First-principles data

r2SCAN+rVV10 gives BiHfCl6 [P-1] a V/N of 30.3 A^3/atom.
DFT-PBE predicts that GaRh3 [I4/mmm] has a volumetric mass density of 11.14 g/cm³, an energy above the lowest-energy combination of other phases of 14 meV per atom, a cohesive energy (E_coh) of 5.27 eV/atom and a density of states at the Fermi level of 0.74 per eV per atom.
DFT-r2SCAN gives NaK [P63/mmc] a volumetric mass density of 0.92 g/cm³, a cohesive energy (E_coh) of 0.95 eV/atom and a density of states at the Fermi level of 0.611 per eV per atom.
LDA+SOC gives VTaC2 [P-3m1] a density of states within about 0.2 eV of the Fermi energy of 0.563 states/eV per atom and a Fermi velocity averaged over the Fermi surface of 3.332 10⁵ m/s.
DFT-r2SCAN predicts that Si3KrO6 [I41/amd] has a V/N of 15.6 A^3/atom.
DFT-r2SCAN predicts that Cd2LiNa [P4/mmm] has a V/N of 21.6 A^3/atom.
Experiment gives LiKTe (P4/nmm) a = 4.839, c = 7.717 Å (diffraction). DFT-PBEsol predicts that LiKTe [P4/nmm] has an a-axis lattice constant of 4.767 Å, a unit-cell parameter c of 7.630 Å, a volumetric mass density of 3.325 g/cm³, an average nearest-neighbour interatomic distance of 3.051 Å, a shortest K–X distance (X in the first shell) of 3.496 Å and a longest K bond length in the first coordination shell of 3.551 Å.
DFT (LDA) gives a free-standing 2D crystal of boron arsenide [P63/mmc] (4 layers) (remark: doubtful: the reference from which the result counts may be unsound) a cleaving energy of 0.14 J/m².
MACE-MPA-0 (machine-learned potential) predicts that HfSiC2 [P3m1] (remark: doubtful: it relaxed to a cell whose proportions differ from the given one's by over 8%) has a K0 of 162 GPa.
LDA+U predicts that cubic perovskite rubidium zinc fluoride (remark: without LO-TO splitting) has a highest phonon wavenumber at q = 0 (without LO–TO splitting) of 406 cm⁻¹.
DFT-r2SCAN predicts that PaSiO4 [I41/amd] has a volumetric mass density of 6.84 g/cm³, an energy above the lowest-energy combination of other phases of 13 meV per atom and a cohesive energy (E_coh) of 7.15 eV/atom.
DFT-PBE predicts that the (110) face of RhLaAs [I41md] has a work function φ of 3.59 eV.